Computed values

When SrLaReN4 (space group P21/m, no. 11) is calculated with DFT (r2SCAN), the ⟨q_Bader⟩(Sr) is 1.59 e, the ⟨q_Bader⟩(La) is 1.95 e, the ⟨q_Bader⟩(Re) is 2.16 e and the ⟨q_Bader⟩(N) is -1.43 e.
When UBrF2 (space group Cmcm, no. 63) is calculated with r²SCAN+U shifted to the HSE06 gap, the direct absorption edge (α = 1 μm⁻¹) is 3.36 eV, the calculated onset energy in excess of the band gap E_g is 0.10 eV, the direct absorption edge (α = 10 μm⁻¹) is 4.49 eV, the direct-transition absorption coefficient α(589 nm) is 0.00 per μm and the η_max of an ideal 0.5 μm thick solar cell (direct transitions only) is 1.9 %.
When positive charge carriers (holes) in Si2BP (space group I-42d, no. 122) is calculated with r²SCAN with spin–orbit coupling (remark: The undoped crystal's own electrons and holes change the coefficient by 10 μV/K or more up to 10¹⁸ per cm³ at 600 K and up to 10¹⁹ at 900 K, and the second set's often at heavier doping and lower temperature too. Those values hang on the gap, and on giving electrons and holes the same relaxation time. r2SCAN usually makes a gap too narrow. HSE06 gives these bands a gap of 0.93 eV), the (S²σ/τ)_max at T = 300 K is 14 ×10¹⁰ W/(m K² s), the (S²σ/τ)_max at T = 600 K is 46 ×10¹⁰ W/(m K² s) and the (S²σ/τ)_max at T = 900 K is 84 ×10¹⁰ W/(m K² s).
We ran DFT (r2SCAN) on Ho5Re2O12 (space group C2/m, no. 12) and found that its V_zz at the Re nucleus is 22.4 ×10²¹ V/m², its asymmetry parameter η of the Re EFG tensor is 0.56, its absolute value of the nuclear quadrupole coupling constant of rhenium is 1050 MHz and its highest nuclear quadrupole resonance frequency of rhenium is 299 MHz.
When La2CuIrO6 (space group P21/m) is calculated with r²SCAN+U, the E_f is -2.4 eV atom⁻¹.
When RbTl2CeI8 (space group P-1) is calculated with r²SCAN+rVV10, the volume is 42 Å³/atom.
We ran DFT (r2SCAN) on TaCuSi2 (space group P4/nmm, no. 129) and found that its modulus of rigidity is 112 GPa, its E is 278 GPa, its Poisson's ratio ν is 0.24, its mass density is 9.00 g cm⁻³, its hydrostatic bulk modulus is 180 GPa and its universal anisotropy index A^U is 0.26.
When BaMgCdAs2 (space group P3m1) is calculated with r²SCAN+rVV10 shifted to the HSE06 gap, the calculated onset energy in excess of the band gap E_g is 0.09 eV, the direct absorption edge (α = 10 μm⁻¹) is 2.41 eV, the direct-transition absorption coefficient α(589 nm) is 5.5 per μm and the η_max of an ideal 0.5 μm thick solar cell (direct transitions only) is 30.2 %.
When Fm-3m Pb(111) on R-3m KNdTe2(0001) is calculated with r²SCAN+rVV10 with HSE06 band edges (remark: this method failed a lab check: a barrier's change between two metals on one substrate; 4f levels left out), the n-type barrier height is 1.70 eV and the p-type barrier height is -0.112 eV.
We ran DFT (PBEsol) on MnFeRh4Al2 (space group P4/mmm, no. 123) and found that its D(E) averaged from about 0.4 eV below to about 0.4 eV above E_F is 0.535 states/eV per atom, its degree of spin polarisation around E_F is -21.14 % and its largest atomic spin magnetic moment is 3.628 Bohr magnetons.
We ran PBEsol with the coupling to phonons on Sc2SbO (space group Pmmn, no. 59) (remark: relaxed again into space group P4/nmm) and found that its electronic specific heat coefficient γ is 4.93 mJ/(mol K²).
We ran r²SCAN+U on Tl4CaMn3F12 (space group Im-3m, no. 229) and found that its absolute value of the spin moment μ_S at the Mn site (SOC included) is 4.22 Bohr magnetons.
When BaSi6 (space group Cmcm) is calculated with DFT (r2SCAN), the superconducting transition temperature for μ* = 0.10 is 5.5 K and the superconducting transition temperature for μ* = 0.16 is 2.5 K.
When ordered Sr3Sb1.5As0.5 (space group P21/c, no. 14) is calculated with hybrid DFT (HSE06), the calculated direct gap E_g^dir is 1.37 eV, the calculated band gap in the presence of spin-orbit coupling is 1.29 eV and the calculated SOC-corrected minimum direct gap is 1.29 eV.
We ran r²SCAN+rVV10 on InGaTe (space group P3m1, no. 156) and found that its elastic constant C11 is 62.5 GPa, its elastic constant C12 is 6.2 GPa, its elastic constant C13 is 33.7 GPa, its elastic constant C33 is 59.3 GPa, its elastic constant C44 is 31.4 GPa and its elastic constant C14 is -14.2 GPa.
We ran G0W0 with spin-orbit coupling on MgGa2Se4 (magnesium gallium selenide) (space group P2/m, no. 10) and found that its calculated E_gap is 2.7 eV. Experiment gives MgGa2Se4 (defect chalcopyrite-like, tetragonal, I-4) a band gap of 2.96 eV (powder, 300 K, UV-Vis-NIR diffuse reflectance).
We ran DFT (r2SCAN) on Li3B7O12 (space group P-1) and found that its ΔE(VB1–VB2) is 0.07 eV.
We ran HSE06 with spin–orbit coupling on positive charge carriers (holes) in Sr2WN3 (space group P-1, no. 2) and found that its Seebeck coefficient at 300 K and a carrier concentration of 1e+18 cm⁻³ is 716 μV K⁻¹, its Seebeck coefficient at 300 K and a carrier concentration of 1e+19 cm⁻³ is 517 μV K⁻¹, its Seebeck coefficient at 300 K and a carrier concentration of 1e+20 cm⁻³ is 320 μV K⁻¹ and its Seebeck coefficient at 300 K and a carrier concentration of 1e+21 cm⁻³ is 129 μV K⁻¹.
When positive charge carriers (holes) in ilmenite-type zinc metatitanate is calculated with HSE06 with spin–orbit coupling, the Seebeck coefficient at 900 K and a carrier concentration of 1e+18 cm⁻³ is 865 μV K⁻¹, the Seebeck coefficient at 900 K and a carrier concentration of 1e+19 cm⁻³ is 667 μV K⁻¹, the Seebeck coefficient at 900 K and a carrier concentration of 1e+20 cm⁻³ is 469 μV K⁻¹ and the Seebeck coefficient at 900 K and a carrier concentration of 1e+21 cm⁻³ is 272 μV K⁻¹.
We ran r²SCAN+rVV10 with HSE06 band edges on interstitial Sr in Sr4SeS3 (space group C2/m) (remark: further charges may be stable) and found that its number of unpaired electrons in the +2 charge state is 0.00 and its number of unpaired electrons in the +1 charge state is 1.
We ran DFT (r2SCAN) on Ti2Au6Al (space group P42/mnm, no. 136) and found that its Ti 3d orbital occupancy per atom is 2.9, its mean energy of the filled titanium 3d states measured from the Fermi level is -2.29 eV, its Au 5d orbital occupancy per atom is 9.6, its mean energy of the filled gold 5d states measured from the Fermi level is -5.29 eV, its Al 3p orbital occupancy per atom is 2.7 and its mean energy of the filled aluminum 3p states measured from the Fermi level is -4.56 eV.
When Rh5Zn4In (space group P4/mmm, no. 123) is calculated with DFT (r2SCAN), the real part of the dielectric constant at a wavelength of 633 nm is -0.63 and the imaginary part of the relative permittivity at 633 nm is 16.
When V3O4 (space group I41/amd, no. 141) is calculated with a study of an altermagnet's splitting in HSE06 (with r²SCAN's k-mesh correction) (remark: from a coarse k-mesh), the HSE06-calculated average altermagnetic (AM) splitting of opposite-spin bands is 0.062 eV.
We ran DFT (r2SCAN) on LaRhPdSi2 (space group I-4m2, no. 119) and found that its bulk elastic modulus is 127 GPa.